Simulation summary

triclinic V4O7F5 (space group #1) was studied in r2SCAN+U, where its electron density of states mass equals 8.0 m_e, its effective density of conduction states at 300 K equals 5.7e+20 per cm³, its distance to the next conduction band of its spin equals 0.01 eV, its hole mass equals 9.1 m_e, its hole density of states mass equals 15 m_e and its effective density of valence states at 300 K equals 1.5e+21 per cm³.
Within r2SCAN meta-GGA, hexagonal Sc3CrAl3Si2 (space group #189) is found to have an electrons per atom (filled shells, Si 3p) of 3.2 and a band centre from the Fermi level (filled shells, Si 3p) of -3.33 eV.
Within r2SCAN meta-GGA, cubic AgMg3Se4 (space group #221) is found to have a volume of 20.5 Å³/atom.
Within r2SCAN meta-GGA, hexagonal LuGa3 (space group #194) is found to have a volume of 18.3 Å³/atom. In the lab, LuGa3 (Pm-3m) shows a volume of 18.11 Å³/atom (diffraction).
Within r2SCAN meta-GGA, MgZr2C (space group P63/mmc) is found to have a width of hyperbolic range of 0.00 eV and a mean interband ε2 from 800 to 2500 nm of 22.
Within r2SCAN meta-GGA, orthorhombic Ba2GaAl3 (space group #25) is found to have a site moments (Ga) of -0.07 μB.
Within r2SCAN meta-GGA, monoclinic YbP5 (space group #4) is found to have an elastic constant (C46) of -3.1 GPa.
tetragonal copper monoxide (space group #87) (at T = 300 K) was studied in r2SCAN meta-GGA, where its lattice thermal conductivity within one 100 nm grain (a) equals 7.7 W/(m K), its lattice thermal conductivity within one 100 nm grain (b) equals 7.7 W/(m K) and its lattice thermal conductivity within one 100 nm grain (c) equals 23 W/(m K).
Within r2SCAN+U, SrCr3O(PO4)3 (space group P21/m) is found to have an electron density of states mass of 4.8 m_e, an effective density of conduction states at 300 K of 2.6e+20 per cm³, a distance to the next conduction band of its spin of 0.59 eV, a distance to the conduction bottom of the other spin of 0.00 eV, a hole mass of 9.9 m_e and a hole density of states mass of 7.5 m_e.
Within HSE06 hybrid DFT, trigonal In2Ga4PSb5 (space group #156) (at the lattice parameters of In2Ga4PAs5) is found to have a computed smallest direct gap of 0.346 eV.
cubic Fe3AuN (space group #221) was studied in r2SCAN meta-GGA, where its mean Bader basin volume (Fe) equals 9.9 Å³, its mean Bader basin volume (Au) equals 20.1 Å³ and its mean Bader basin volume (N) equals 8.8 Å³.
RbCrS2O8 (space group P-3) (on the lattice of KCrS2O8) was studied in HSE06 hybrid DFT, where its largest spin moment on one atom equals 2.846 μB.
Ba3P14(011) [P2_1/c] on a MoSe2(0001) [P6_3/mmc] substrate was studied in r2SCAN+rVV10 with HSE06 band edges, where its valence offset (film less substrate) equals -0.331 eV and its conduction offset (film less substrate) equals 0.702 eV.
tetragonal Fe3Rh4Ge (space group #123) (pressurized to 8 GPa) was studied in TASK, where its net magnetic moment equals 1.62 μB/atom.
Within r2SCAN meta-GGA, monoclinic CsRb3Tl2F6 (space group #12) is found to have a mean electron effective mass of 0.94 m_e.
Within r2SCAN+rVV10, cubic Fr2AgCmBr6 (space group #225) is found to have a highest NQR line (Br) of 46.6 MHz.
monoclinic Li2BiSbTe4 (space group #10) was studied in r2SCAN+rVV10, where its hole mass (along c) equals 0.57 m_e, its hole mass (along b) equals 0.62 m_e and its hole mass (normal to the bc plane) equals 0.69 m_e.
HgZn2S3 (space group R3m) was studied in GGA-PBEsol, where its elastic constant C13 equals 48.86 GPa, its elastic constant C33 equals 134.2 GPa, its elastic constant C44 equals 22.82 GPa, its Poisson's ratio (Hill average) equals 0.337, its longitudinal speed of sound in a polycrystal equals 4.316 km/s and its transverse speed of sound in a polycrystal equals 2.142 km/s.
rhombohedral RbAu3Si (space group #160) ((11-20)-plane biaxial strain: +0.5%) was studied in DFT-LDA, where its volume equals 22.3 Å³/atom.
orthorhombic Mo2CoPt (space group #47) was studied in r2SCAN meta-GGA, where its plasma frequency equals 4.73 eV, its rms Fermi velocity equals 5.23 ×10⁵ m/s, its resistivity times mean free path equals 12.9 ×10⁻¹⁶ Ω m², its lowest plasma frequency equals 3.45 eV, its highest plasma frequency equals 6.01 eV and its resistivity times mean free path along best axis equals 8.83 ×10⁻¹⁶ Ω m².
monoclinic KPdF5 (space group #15) was studied in r2SCAN meta-GGA, where its mean Bader charge (K) equals 0.92 e, its mean Bader charge (Pd) equals 1.91 e and its mean Bader charge (F) equals -0.57 e.
monoclinic selenium monosulfide (space group #5) was studied in r2SCAN+rVV10, where its shear modulus equals 6.4 GPa, its Young's modulus equals 16.0 GPa, its Poisson ratio equals 0.25, its density equals 3.39 g/cm³, its hydrostatic bulk modulus equals 10.9 GPa and its universal anisotropy index equals 4.3. In the lab, SeS (phase not stated) shows a density of 3.29 g/cm³.
rhombohedral nickel(II) stannate (space group #161) was studied in r2SCAN+U, where its formation energy equals -1.65 eV/atom.
Ir2MnZn5 (space group I4/mmm) was studied in r2SCAN meta-GGA, where its density of states within about 0.2 eV of the Fermi level equals 0.356 states/eV per atom, its spin polarisation near the Fermi level equals -15.60 % and its largest spin moment on one atom equals 3.683 μB.